Calculated properties

Within r2SCAN, 4H-Ag (P6_3/mmc) (+1.2% strain applied along the [11-20] axis) is found to have a volume of 17.4 Å³/atom. When unstrained Ag (P63/mmc) is measured, the volume is 18.04 Å³/atom (diffraction). Within HSE06, tetragonal Al2In2PAs3 (P-4m2) ((110) biaxial strain, ε = +2%) is found to have a volume of 25.4 Å³/atom. monoclinic In2NaKBr4 (P2/m) was studied in LDA, where its volume equals 30.9 Å³/atom. Within r2SCAN, monoclinic ReZr8 (C2/m) is found to have a volume of 22.1 Å³/atom.